DFT results

With MVS, we obtain for MgZn3Hg2S5Se (Cm) a m_h* (harmonic average over directions) of 0.486 mₑ.
With r²SCAN+U, we obtain for Ni2FeO4 (Fd-3m) an imaginary part of the dielectric constant due to interband transitions at 0.5 eV of 19, an imaginary part of the dielectric constant due to interband transitions at 0.75 eV of 15, an imaginary part of the dielectric constant due to interband transitions at 1 eV of 3.7, an imaginary part of the dielectric constant due to interband transitions at 1.25 eV of 0.93, an imaginary part of the dielectric constant due to interband transitions at 1.5 eV of 0.17 and an imaginary part of the dielectric constant due to interband transitions at 2 eV of 2.0.
With DFT (r2SCAN), we obtain for TaSi2C3 (Imm2) a lowest Γ-point phonon frequency excluding acoustic modes (imaginary reported as negative) of 165.2 cm^-1.
Calculations on L12 Ni3In(110) (top layer a half layer of Ni, then NiIn) with DFT (r2SCAN) yield a work function Φ of 4.32 eV.
Calculations on amorphous Ga0.11Ge0.4Se0.49 with r²SCAN+rVV10 (remark: a learned potential made the glass; this method failed its lab check; its conductivities tend to be low) yield a thermal conductivity (Allen-Feldman, 100 K) of 0.189 W m⁻¹ K⁻¹, a thermal conductivity (Allen-Feldman, 150 K) of 0.205 W m⁻¹ K⁻¹, a thermal conductivity (Allen-Feldman, 200 K) of 0.212 W m⁻¹ K⁻¹, a thermal conductivity (Allen-Feldman, 250 K) of 0.215 W m⁻¹ K⁻¹, a thermal conductivity (Allen-Feldman, 400 K) of 0.219 W m⁻¹ K⁻¹ and a thermal conductivity (Allen-Feldman, 500 K) of 0.220 W m⁻¹ K⁻¹.
Calculations on YAl (Cmcm) with DFT (r2SCAN) yield a phonon cutoff frequency of 340 cm^-1, an average phonon wavenumber of 176 cm^-1, a first-moment Debye temperature of 338 K, a maximum phonon gap width Δω_max of 57 cm^-1, a ZPE of 32.8 meV/atom and a c_V(298 K) of 0.401 J/(g K).
Calculations on PON (P-6) with DFT (r2SCAN) yield an enthalpy of formation of -1.09 eV per atom. In experiments on PON (alloy, I-42d), the formation enthalpy is -371.7 kJ/mol, or -1.284 eV/atom (298 K, high-temperature solution calorimetry in sodium molybdate melt).
Calculations on Ba4Ag3Ge20 (Pm-3n) with vdW-DF-cx yield a lattice parameter a of 10.827 angstrom. As measured, Ba4Ag3Ge20 (Pm-3n) has a = 10.847 Å (clathrate type I, 298 K).
Calculations on Mn3Fe5 (Pmm2) with DFT (r2SCAN) yield a distance between nearest iron atoms of 2.44 angstrom and a distance between nearest manganese atoms of 2.50 angstrom.
Calculations on Tl2Ce2US6 (C2/m) with r²SCAN+rVV10 yield a net spin moment of 0.00 Bohr magnetons per atom.
With PET-MAD-S 1.6 (machine-learned potential), we obtain for Cu2InAlSe3S (P1) a bulk elastic modulus of 64 GPa.
Calculations on HfCo4Al8 (I4/mmm) with DFT (r2SCAN) yield a DOS at E_F of 0.49 per eV per atom.
Calculations on amorphous Si0.7Nb0.3O2.15 on 4H-SiC with r²SCAN with hybrid band edges (remark: a learned potential made the glass; this method failed a lab check: barrier for electrons) yield a ΔE_c (barrier for electrons) of 1.099 eV.
Calculations on Ag3Cd (I4/mmm) with linear response in r²SCAN yield an electron-phonon coupling strength of 0.21.
Calculations on Hf2ZrGaN (Cmcm) with the bands' velocities (r²SCAN, with PBEsol's spin-orbit correction) yield a plasma energy ħω_p calculated with r2SCAN, including any SOC shift of 4.05 eV.
With DFT (r2SCAN), we obtain for B8 BeTe a resistivity–mean free path product along the worst axis of 68.4 ×10⁻¹⁶ Ω m².